First-principles data

Formula; Symmetry; Case; Functional; Remark; Result; expt.
Ir4Mn; R-3m; -; PBEsol; not the ground state; atomic volume 13.5 Å3/atom; -
yttrium oxyfluoride (YOF); -; interstitial H diffusion, rhombohedral, 1- charge state; HSE06; this method missed its lab check; energy barrier for migration in three dimensions 1.34 eV; -
Ga7AlP8; F-43m; interstitial Ga; HSE06; further charges may be stable; "(+/0) thermodynamic transition level above the valence band edge 2.23 eV; (+/0) thermodynamic transition level below the conduction band edge 0.04 eV"; -
Fe3TeO8; P2; -; r2SCAN+U; -; "11 component of the elastic stiffness tensor in Voigt notation 272 GPa; 12 component of the elastic stiffness tensor in Voigt notation 151 GPa; 13 component of the elastic stiffness tensor in Voigt notation 139 GPa; 22 component of the elastic stiffness tensor in Voigt notation 299 GPa; 23 component of the elastic stiffness tensor in Voigt notation 112 GPa; 33 component of the elastic stiffness tensor in Voigt notation 351 GPa"; -
Hg2CdTe3; Cc; mobile holes (h⁺); r2SCAN+SOC; The undoped crystal's own electrons and holes change the coefficient by 10 μV/K or more up to 10¹⁹ per cm³ at 300 K, up to 10¹⁹ at 600 K and up to 10²⁰ at 900 K, and the second set's often at heavier doping and lower temperature too. Those values, of which some even have their sign reversed, hang on the gap, and on giving electrons and holes the same relaxation time. r2SCAN can close a real gap. HSE06 gives these bands a gap of 0.18 eV; "maximum PF/τ at 300 K 4.2 ×10¹⁰ W/(m K² s); maximum PF/τ at 600 K 13 ×10¹⁰ W/(m K² s); maximum PF/τ at 900 K 25 ×10¹⁰ W/(m K² s)"; -
Sr3CaTi4O12; C2; (31-1) surface; r2SCAN; -; γ_surf 1.23 J/m2; -
LaFBr2; P63/mmc; +1.5% uniaxial strain along [11-20]; HSE06+D3; doubtful: the cell may not be fully relaxed; computed band gap E_g 5.12 eV; -
AgGaSeTe; Cc; at 6 GPa; MACE-MPA-0 (machine-learned potential); "doubtful: this method may have relaxed the cell to another structure than the given one; without LO-TO splitting"; highest Γ-point phonon frequency 248 cm-1; -
Nd7S6Cl9; P2/c; -; r2SCAN+rVV10; -; atomic volume 25.4 Å3/atom; volume = 25.11 Å³/atom (diffraction)
Fe4Co5Ge; C2/m; (401) surface plane; r2SCAN; -; γ_surf 2.58 J/m2; -
YRhAl5; P4/mmm; -; r2SCAN; -; "orbital-resolved DOS at E_F for Y 4d (eV⁻¹ per Y atom) 0.42; orbital-resolved DOS at E_F for Rh 4d (eV⁻¹ per Rh atom) 0.24; orbital-resolved DOS at E_F for Al 3p (eV⁻¹ per Al atom) 0.20"; -
C10H18CaO5; P-1; n-type conduction; r2SCAN+SOC; The electrons are so heavy that they may hop rather than move in bands, which the calculation assumes; "maximum PF/τ at 300 K 2.9 ×10¹⁰ W/(m K² s); maximum PF/τ at 600 K 3.0 ×10¹⁰ W/(m K² s); maximum PF/τ at 900 K 2.7 ×10¹⁰ W/(m K² s)"; -
RaMnTeO6; P312; at 6 GPa; LAK; -; magnetic moment 0.33 Bohr magnetons per atom; -
SrCuP2; Fmm2; -; r2SCAN; -; "Cu 3d orbital occupancy per atom 9.7; normalized first moment of the occupied Cu 3d projected density of states about E_F -3.17 eV; P 3p orbital occupancy per atom 4.1; normalized first moment of the occupied P 3p projected density of states about E_F -2.90 eV"; -
Rh3Zn2Sn; P-3m1; Mössbauer signal from 119Sn nuclei; r2SCAN; -; "Sn IS vs. CaSnO3 or SnO2 1.28 mm/s; Sn Mössbauer ΔE_Q -0.07 mm/s; electric field gradient (EFG) V_zz at tin nuclei 0.80 ×10²¹ V/m²; Sn-site field-gradient asymmetry parameter 0.00"; -
In3NAsSb; P3m1; -; optB86b-vdW; -; DOS near E_F (about ±0.2 eV) 0.177 states/eV per atom; -